According to r2SCAN, TlCuFeSe2 in No. 119 has a m_h* (ab plane) of 1.3 m₀ and a c-axis hole effective mass of 4.0 m₀.
At the r2SCAN+rVV10 level, C14H15NO7 in No. 4 shows a ⟨q_Bader⟩(C) of 0.47 e, a ⟨q_Bader⟩(H) of 0.18 e, a ⟨q_Bader⟩(O) of -1.15 e and a ⟨q_Bader⟩(N) of -1.25 e.
At the r2SCAN+DMFT at 600 K with a fixed double counting level, Ni3Mo8N12 in No. 149 shows a share of the density of states projected onto magnetic ions at the poorer gap edge in dynamical mean-field theory (0 if there is no gap or a wide band sets it) of 0.00 %.
In the lab, NaYS2 (R-3m) shows a band gap of 4.01 eV (doped, band edge in photoluminescence excitation). According to HSE06, NaYS2 (sodium yttrium sulfide) in No. 166 has a theoretical VBM–CBM gap of 3.27 eV.
At the r2SCAN+rVV10 level, the cubic Ge(111)/tetragonal Ca4Sb2O(001) interface shows a work of separation of 0.964 J/m², a minimum distance across the interface d_min of 2.82 Å and an interfacial dipole energy of 1.95 eV.
In experiments on SrCuSF (P4/nmm), the band gap is 3.1 eV. According to HSEsol, SrCuSF in P4/nmm has a theoretical VBM–CBM gap of 2.90 eV.
At the phonons alone in r2SCAN, at 300 K level, Sc3Rh4Cu in No. 123 (spin-orbit: if heavy) shows a phonon-limited electrical resistivity at 300 K of 11.80 μΩ cm and a r2SCAN electron mean free path at 300 K, including any spin-orbit correction of 12.5 nm.
According to r2SCAN+rVV10, ordered In0.2Al0.8N in No. 36 has a ρ of 4.33 g/cm^3, an energy relative to the most stable decomposition products of 22 meV atom⁻¹ and an atomization energy per atom of 5.51 eV/atom.